Calculated properties

calcium pentafluoroaluminate (P21/c) / DFT (r2SCAN) / optical permittivity ε_opt 1.97 / ε_ion 4.02 / n 1.40 / birefringence 0.006 / reflectance R (hν < E_g) 0.028 / electronic polarizability volume 5.26 Å³ per formula unit
C1 In1 Ta3 (Cmcm) / DFT (r2SCAN) / ε″ (interband, 3 eV) 15 / ε″ (interband, 5 eV) 9.9
Sc3 Ti1 Zr4 (Pmm2) / DFT (r2SCAN) / nearest-neighbour Sc–Ti distance 2.86 Å / nearest-neighbour Zr–Ti distance 2.89 Å / first-neighbor distance r(Sc–Sc) 2.91 Å / nearest-neighbour Sc–Zr distance 3.03 Å
ZrNb3Fe8 (R3m) / DFT (r2SCAN) / Bader volume averaged over Zr sites 13.6 Å^3 / Bader volume averaged over Nb sites 15.5 Å^3 / Bader volume averaged over Fe sites 13.5 Å^3
rhombohedral potassium niobate (R3m) / r2SCAN+D3(BJ) / E_form -2.8 eV atom⁻¹; vs experimental value: KNbO3 (orthorhombic perovskite, Amm2): formation enthalpy = -1336 kJ/mol (powder, 298 K, oxide melt solution calorimetry with thermochemical cycle)
magnesium arsenide (Ia-3), Cu incorporated on the Mg sublattice, at the chemical potential limit most favorable to the defect / r2SCAN with HSE06 band edges (remark: further charges may be stable) / formation energy E_f of the defect with charge 0 for a Fermi level at the top of the valence band 1.21 eV / formation energy E_f of the defect with charge -1 for a Fermi level at the top of the valence band 2.01 eV
BaIr2Ge2 (Fddd) / DFT (r2SCAN) / Drude plasma energy ħΩ_p 2.39 eV / root-mean-square Fermi velocity 3.39 ×10⁵ m/s / ρ_0λ product 36.2 ×10⁻¹⁶ Ω m² / min. plasma freq. 1.90 eV / plasma frequency along the direction where it is highest 2.81 eV / product of bulk resistivity and mean free path (ρ_0λ) along the optimal axis 29.6 ×10⁻¹⁶ Ω m²
Al3 La2 Ni4 (Cmce) / DFT (r2SCAN) / ρλ product along the least favorable axis 29.0 ×10⁻¹⁶ Ω m²
Ca2 N8 Si5 (Cc) / DFT (r2SCAN) / nearest-neighbour Si–N distance 1.67 Å / nearest-neighbour Ca–N distance 2.31 Å
Am1 K1 O8 W2 (C2/m) / DFT (r2SCAN) / magnitude of m_s(Am) with SOC 5.30 μ_B
NaPu5Cl12 (C2/m) / r2SCAN+rVV10 / electric field gradient V_zz at Na 0.73 ×10²¹ V/m² / Na-site field-gradient asymmetry parameter 0.05 / magnitude of e²qQ/h at the Na site 1.82 MHz / highest Na NQR frequency 0.912 MHz
In1 Mg15 (P-6m2) / DFT (r2SCAN) (remark: metallic, and in good metals electrons carry most of the heat) / bulk-to-shear modulus ratio 1.81 / longitudinal sound velocity 5.67 km/s / S-wave velocity V_S 3.20 km/s / Debye-averaged speed of sound 3.56 km/s / Debye temperature (Θ_D) 375 K / minimum lattice thermal conductivity 0.84 W m-1 K-1